Computed values

With r2SCAN, we obtain for NiRhAs4 (P21/c) a ratio of absorption cross-section to particle volume for a small sphere suspended in water at wavelengths of 400 to 700 nm of 9.9 μm²/μm³ and a ratio of absorption cross-section to particle volume for a small sphere suspended in water at wavelengths of 700 to 1350 nm of 4.2 μm²/μm³.
Calculations on the (001) surface of LaY4In5 (P4/mmm) (ending in half a plane of La over In) with r2SCAN yield an average surface stress (f_xx + f_yy)/2 (positive in tension) of 0.9 N/m.
With GW (G0W0 from r2SCAN), we obtain for t-LaO4V a computed E_g^dir of 5.26 eV, a QP weight at the VBM of 0.75, a Z factor at the conduction band edge of 0.76, a computed E_g^SOC of 5.21 eV and a computed direct band gap with SOC of 5.26 eV. In the lab, LaO4V (P21/c) shows an optical gap of 3.4 eV (roughly, from a Tauc plot that assumes an indirect gap, at room temperature, by diffuse reflectance, on a polycrystal).
With r2SCAN, we obtain for triclinic ordered CuGa0.875Al0.125O2 (P1) an incompressibility of 75 GPa.